Calculated properties

compound, symmetry, system, method, remark, result, experiment
Cr2SbO6, P21, -, r2SCAN+U, -, volume 10.3 Å³/atom, -
cubic Li₂O, "Fm3̄m, no. 225", "+2.4% (111) biaxial strain, out-of-plane dimension fixed", PET-OMat-S (machine-learned potential), -, "energy relative to the unstrained cell 5.773 meV/atom; mean in-plane stress, positive in tension 4.411 GPa", -
half-Heusler HfPdSn, -, -, GLLB-SC, -, hole mass (harmonic mean over directions) 0.492 m_e, -
hexagonal BaPdAs, "P6₃/mmc, no. 194", -, r2SCAN meta-GGA, -, density 6.73 g/cm³; energy above competing phases -58 meV/atom; cohesive energy 4.06 eV/atom; states at Fermi level 0.62 per eV per atom, -
hexagonal LuAgAl, "P6̄2m, no. 189", -, r2SCAN meta-GGA, -, energy above competing phases 18 meV/atom; cohesive energy 4.01 eV/atom; states at Fermi level 0.53 per eV per atom, -
monoclinic TaMoSe₄, "C2/m, no. 12", -, PBE+D3(BJ), doubtful, density of states within about 0.4 eV of the Fermi level 0.478 states/eV per atom, -
Mn2CoGa, R-3m, "double counting: fixed, kelvin: 600", "PBEsol+DMFT at 600 K with a fixed double counting, paramagnetic", -, paramagnet's gap by DMFT 0.0 eV; paramagnet's largest lasting local moment along one axis by DMFT 3.2 μB; largest instantaneous local moment along one axis by DMFT 3.44 μB, "Mn2CoGa (F-43m): band gap 0 eV (metallic, no gap)"
2H-CuAlO₂, "P6₃/mmc, no. 194", -, PET-OMat-S (machine-learned potential), -, mean lattice thermal conductivity at 300 K 45.14 W/(m K); lattice thermal conductivity across the c axis at 300 K 43.83 W/(m K); lattice thermal conductivity along the c axis at 300 K 47.77 W/(m K); mean lattice thermal conductivity at 300 K with a single isotope of each element 45.72 W/(m K), "CuAlO2 (delafossite, R-3m): thermal conductivity 3.5 W/(m K) (298 K, bulk material)"
CsTlCl2, Imma, -, r2SCAN+rVV10, -, volume 31.6 Å³/atom, -
cubic ordered AlAs₀.₇₅P₀.₂₅, "P4̄3m, no. 215", -, DFT (PBEsol), -, density 3.389 g/cm³; mean distance to the nearest neighbour 2.415 Å; lattice constant a 5.627 Å; mean distance from As to its 4 nearest neighbours 2.451 Å; mean distance from P to its 4 nearest neighbours 2.393 Å, -
cubic Zn₂Pb, "Fm3̄m, no. 225", -, DFT (PBEsol), without LO-TO splitting, highest zone-center phonon frequency 119 cm-1, -
K3Li, Fm-3m, -, DFT-LDA, -, volume 50.1 Å³/atom, -
ZrZnGa2, P4/mmm, -, r2SCAN meta-GGA, -, net magnetic moment 0.00 μB/atom, -
rhombohedral Li₅Zr₂, "R3̄m, no. 166", -, PET-OMat-S (machine-learned potential), -, lowest optical phonon at the zone centre (negative if imaginary) 84.53 cm⁻¹, -
trigonal Li₂SiF₆, "P312, no. 149", -, HSE06 hybrid DFT, -, calculated band gap 10.92 eV, -
tetragonal MnI₂·4H₂O, "P4/m, no. 83", -, "r2SCAN with spin-orbit coupling, self-consistent", -, self-consistent anisotropy constant K in r2SCAN -0.60 MJ/m³; self-consistent anisotropy energy per magnetic atom in r2SCAN -0.808 meV, -